Formula	Symmetry	Case	observed	Functional	Remark	Result
Si(100) [Fd-3m] with a CaTiO3(010) [Pnma] overlayer, lattice match 2	-	-	-	r²SCAN+rVV10 with HSE06 band edges	-	hole barrier from the film into the substrate -2.75 eV; electron barrier from the substrate into the film 0.0628 eV
CuReO4	Cmcm	(112) surface	-	r²SCAN+U+rVV10	-	surface energy σ 0.37 J/m2
ThOTe(001) [P4/nmm] with a NbRu(111) [P4/mmm] overlayer	-	-	-	r²SCAN+rVV10	this method failed a lab check: work of separation	interface separation energy 1.86 J/m2
C10H8Cl2N2S2Si	P-1	-	-	r²SCAN+rVV10 shifted to the HSE06 gap	-	long-wavelength limit of the optical refractive index n_∞ 1.89; ion-clamped dielectric constant 3.59; RI at 589 nm 1.96; long-wavelength Δn 0.123; birefringence (λ = 589 nm) 0.155; Abbe number 17
naphthalene (C10H8)	-	-	formation enthalpy 78.53 kJ/mol (298.15 K, combustion calorimetry)	rVV10	-	formation energy per atom -0.10 eV per atom
LuTe3	Cmcm, orthorhombic	spin-orbit: if heavy	-	Ziman's formula (on r²SCAN's electron-phonon coupling, with PBEsol's spin-orbit correction)	-	d ln ρ_e-ph/dT at room temperature (r2SCAN, SOC-corrected where applicable) 0.343 % per K
NiMgP2O7	C2, monoclinic	-	-	r²SCAN+U	-	Ni 3d orbital occupancy per atom 8.2; centroid of the occupied Ni 3d PDOS (E_VBM = 0) -2.14 eV; P 3p orbital occupancy per atom 1.1; centroid of the occupied P 3p PDOS (E_VBM = 0) -5.69 eV; O 2p orbital occupancy per atom 5.1; centroid of the occupied O 2p PDOS (E_VBM = 0) -3.12 eV
TaNpTlO6	Imma, orthorhombic	-	-	r²SCAN+U	-	cell volume per atom 17.2 Å3/atom
gamma-CuTi-type AgTi	-	-	formation enthalpy -3.199 kJ/mol (powder, direct synthesis calorimetry)	r²SCAN+rVV10	-	formation energy per atom -0.06 eV per atom
ferberite (WFeO4)	-	-	-	revPBE+D3	D3 may have made this false; in its own antiferromagnetic order	total magnetic moment per atom 0.00 μB per atom
Zr2MgK2Se6	C2/m, monoclinic	-	-	r²SCAN+rVV10	-	formation energy per atom -1.59 eV per atom
YMgCu2	Amm2	-	-	r²SCAN	-	σ_abs/V for a small spherical nanoparticle in water at λ = 400–700 nm 23 μm²/μm³; σ_abs/V for a small spherical nanoparticle in water at λ = 700–1350 nm 4.4 μm²/μm³
Cd2Mg6S5Te3	P3m1	+1% biaxial strain in the (0001) plane, other dimensions held	-	r²SCAN	-	directionally averaged hole effective mass (harmonic mean) 0.386 m_e; energy difference ΔE with respect to the unstrained lattice 1.704 meV atom⁻¹; average in-plane normal stress (+ tensile, − compressive) 1.089 GPa
Ba6Sc2Ti4O17	P63/mmc	-	-	r²SCAN	-	cell volume per atom 14.8 Å3/atom
Cr2Nb4C3P3	C2/c, monoclinic	-	-	r²SCAN	-	m(Cr) 2.14 μ_B
BiFeO3(11-20) [R3c] with a Sb2S3(100) [Pnma] overlayer	-	-	-	r²SCAN+rVV10 with HSE06 band edges	-	hole barrier from the film into the substrate 1.17 eV; electron barrier from the substrate into the film -0.43 eV
Al7InN5AsP2	Pm, monoclinic	+2% uniaxial deformation along [010], cell otherwise fixed	-	GW (G0W0 from HSE06)	-	calculated bandgap energy 1.12 eV
MoY2C2	P4_2/mnm, tetragonal	-	-	r²SCAN	-	⟨V_Bader⟩(Y) 15.9 Å³; ⟨V_Bader⟩(Mo) 18.3 Å³; ⟨V_Bader⟩(C) 15.6 Å³
Rb4HCl2Br	P2/m, monoclinic	+1% uniaxial deformation along [100], cell otherwise fixed	-	HSE	-	⟨d_NN⟩ 3.301 Å; shortest Cl–X distance (X in the first shell) 3.279 Å; first-shell Cl bond distance (max.) 3.416 Å
Sr2RhPt	Amm2	-	-	r²SCAN	-	Rh 4d orbital occupancy per atom 8.8; mean energy of the filled rhodium 4d states measured from the Fermi level -1.75 eV; Pt 5d orbital occupancy per atom 9.3; mean energy of the filled platinum 5d states measured from the Fermi level -3.06 eV
C11H15BO3	P-1, triclinic	-	-	r²SCAN+rVV10 shifted to the HSE06 gap	-	photon energy hν at the 1 per micron onset of direct absorption 4.86 eV; calculated energy difference ΔE (absorption onset minus band gap) 0.45 eV; photon energy hν at the 10 per micron onset of direct absorption 4.98 eV; direct optical absorption coefficient α at λ = 589 nm 0.00 per μm; theoretical maximum power conversion efficiency of a 0.5 μm thick solar cell from direct absorption 0.0 %
71TiO2·29Bi2O3 glass	-	-	-	r²SCAN+rVV10	a learned potential made the glass	Cahill minimum lattice thermal conductivity at room temperature 0.78 W/m-K; Cahill-Pohl minimum thermal conductivity at high temperature 0.85 W/m-K; longitudinal speed of sound 4.26 km s⁻¹; S-wave velocity 2.26 km s⁻¹
Sc2Ni	Fd-3m	-	-	r²SCAN	-	intraband plasma frequency 1.25 eV; v_F,rms 1.08 ×10⁵ m/s; λ × ρ_0 37.9 ×10⁻¹⁶ Ω m²
MnNaGe2O6	C2/c, monoclinic	-	-	r²SCAN+U	-	abs(C_Q) for Mn 29.6 MHz; highest pure quadrupole resonance frequency of manganese 8.59 MHz; main component V_zz of the EFG tensor at Ge -6.79 ×10²¹ V/m²; Ge-site field-gradient asymmetry parameter 0.18; abs(C_Q) for Ge 32.2 MHz; highest pure quadrupole resonance frequency of germanium 5.35 MHz